Benchmark for α-SnSe

### Band gap
| source | value | notes |
|---|---|---|
| GW (G0W0@HSE06) | 1.16 eV | calculated |
| GW (G0W0@r²SCAN) | 1.28 eV | calculated |
| r²SCANh | 1.27 eV | calculated |
| BEEF-vdW | 0.87 eV | calculated |
| r2SCAN meta-GGA | 0.92 eV | calculated |
| r²SCAN+D4 | 0.98 eV | calculated |
| PBEsol-1/2, on the r²SCAN+rVV10 structure | 1.54 eV | calculated |
| GW (G0W0@PBE) | 0.80 eV | calculated |
| B3LYP | 2.26 eV | calculated |
| GLLB-SC, on the r²SCAN+rVV10 structure | 1.20 eV | calculated |
| HSE06 hybrid DFT | 1.04 eV | calculated |
| r²SCANh, on the r²SCAN+rVV10 structure | 1.25 eV | calculated |
| DFT (PBE) | 0.54 eV | calculated |
| optB86b-vdW | 0.50 eV | calculated |
| experiment | 0.9 eV | approximate |
| experiment | 0.96 eV | orthorhombic alpha-SnSe, single crystal, 300 K |
| experiment | 0.86 eV | Pnma, 300 K, indirect |

### Cohesive energy
| source | value | notes |
|---|---|---|
| AFQMC, on the r²SCAN+rVV10 structure | 3.5 eV/atom | calculated |
| diffusion Monte Carlo, on the r²SCAN+rVV10 structure | 3.44 eV/atom | calculated |
| r2SCAN meta-GGA | 3.34 eV/atom | calculated |
| RPA, on the r²SCAN+rVV10 structure | 3.33 eV/atom | calculated |
| DFT (PBE) | 3.33 eV/atom | calculated |
| r²SCAN+rVV10 | 3.56 eV/atom | calculated |
| experiment | 619 kJ/mol, or 3.21 eV per atom | heats of formation |

### Static dielectric constant
| source | value | notes |
|---|---|---|
| DFT-LDA | 59.7 | calculated |
| DFT (PBE) | 36.3 | calculated |
| r²SCAN+rVV10 | 30.5 | calculated |
| HSE06 hybrid DFT | 27.4 | calculated |
| RPBE | 22.7 | calculated |
| r²SCAN0 | 20.6 | calculated |
| r2SCAN meta-GGA | 24.9 | calculated |
| r²SCANh | 22.6 | calculated |
| PBE0 | 25.6 | calculated |
| revPBE+D3 | 65 | calculated |
| B3LYP | 14 | calculated |
| r²SCAN+D3 | 29.4 | calculated |
| r²SCAN and r²SCAN+rVV10 | 30.5 | calculated |
| DFT (PBEsol) | 57.3 | calculated |
| experiment | 45 | orthorhombic, distorted NaCl |